crystal; symmetry; system; functional; remark; result; measured
(010) Ba2P7Cl surface; P2_1/m, No. 11; top layer half a layer of P, then P, Ba2P3Cl, P, 2 P and P, from the bulk band edges; HSE06; -; surface EA 3.04 eV; -
Pd2Fe; P-3m1, No. 164; -; r2SCAN; metallic, and in good metals electrons carry most of the heat; "Pugh's ductility index (B/G) 2.82; longitudinal sound velocity vL 4.97 km s⁻¹; shear wave velocity 2.44 km s⁻¹; average acoustic velocity 2.74 km s⁻¹; ΘD 337 K; minimum phonon thermal conductivity 0.93 W/m-K"; -
C4H14Cl2N2O; C2/c, No. 15; -; r²SCAN+rVV10 shifted to the HSE06 gap; -; "direct absorption onset at α = 1 μm⁻¹ 6.87 eV; theoretical E_onset − Eg 0.08 eV; direct absorption onset at α = 10 μm⁻¹ 7.19 eV; optical absorption coefficient for vertical transitions at a wavelength of 589 nm 0.00 per μm; ideal solar conversion efficiency of a 0.5 micron thick PV cell without phonon-assisted absorption 0.0 %"; -
tetragonal AgTmTe2; -; electrons; HSE06; -; "maximum S²σ/τ at 300 K 10 ×10¹⁰ W/(m K² s); maximum S²σ/τ at 600 K 37 ×10¹⁰ W/(m K² s); maximum S²σ/τ at 900 K 70 ×10¹⁰ W/(m K² s)"; -
LaIrAs; I41md; (001) surface, ending in La over As and, on the other side, ending in Ir over As; r2SCAN; -; "γ_avg 1.47 J m⁻²; azimuthally averaged mean surface stress (tensile > 0) -0.6 N/m"; -
monolayer MgCl2 stacked on monolayer GaSe; -; -; HSE06 with r²SCAN's spin-orbit shift; -; "theoretical bandgap of GaSe 2.98 eV; theoretical bandgap of MgCl2 7.44 eV"; -
(01-15) V2Ca2SrO8 surface; R-3, No. 148; top layer O, then O and O; r2SCAN; -; surface energy 0.67 J m⁻²; -
monoclinic hafnia; P2_1/c, No. 14; carbon substituting for oxygen neighboring titanium substituting for hafnium (C_O–Ti_Hf); r2SCAN; C_O–Ti_Hf(+6) may not be converged; metastable (6+/5+) transition level above the valence band 1.97 eV; -
RuNb5; P4/mmm, No. 123; +1% biaxial strain parallel to (001); r2SCAN; -; "electronic DOS in a window of about ±0.2 eV centered on the Fermi energy 0.743 states/eV per atom; energy relative to the unstrained structure 3.409 meV atom⁻¹; direction-averaged in-plane stress σip (positive for tension) 3.436 GPa"; -
SnInTe3; C2/m, No. 12; -; r²SCAN+rVV10; -; N(EF) including spin-orbit coupling 0.29 per eV per atom; -
C20H10N4O2; P-1, No. 2; external pressure of 3 GPa; PET-OMat-S+D3(BJ) (machine-learned potential); -; atomic volume 8.7 Å3/atom; C20H10N4O2 (P-1) at ambient pressure: volume = 10.30 Å³/atom (296 K, diffraction)
In2Ge2O7; Fd-3m; +1.5% biaxial strain in the (111) plane, other dimensions held; PBEsol; doubtful; harmonic average of the effective mass of holes over crystal directions 1.849 m₀; -
Pt4Cu3Ga; I4/mmm; -; r2SCAN; -; "principal component of the electric field gradient at the gallium site -2.31 ×10²¹ V/m²; asymmetry parameter η of the Ga EFG tensor 0.00; Ga quadrupolar coupling constant CQ (absolute value) 9.57 MHz; highest-frequency Ga NQR line 4.78 MHz"; -
La6TcO12; R-3; -; r2SCAN; -; "energy above the convex hull 6 meV atom⁻¹; cohesive energy (E_coh) 6.64 eV per atom; density 6.15 g/cm^3"; -
orthorhombic ZnSiN2; Pna21; holes; HSE06 with spin–orbit coupling; -; "thermopower at 900 K for a doping level of 1e+18 cm⁻³ 815 μV/K; thermopower at 900 K for a doping level of 1e+19 cm⁻³ 617 μV/K; thermopower at 900 K for a doping level of 1e+20 cm⁻³ 419 μV/K; thermopower at 900 K for a doping level of 1e+21 cm⁻³ 224 μV/K"; -
C6H6N9Na3O3; P-62c; -; r²SCAN+rVV10; -; "principal component of the electric field gradient at the sodium site -0.58 ×10²¹ V/m²; asymmetry parameter η of the Na EFG tensor 0.75; Na quadrupolar coupling constant CQ (absolute value) 1.47 MHz; highest-frequency Na NQR line 0.802 MHz; principal component of the electric field gradient at the oxygen site -13.8 ×10²¹ V/m²; asymmetry parameter η of the O EFG tensor 0.83"; -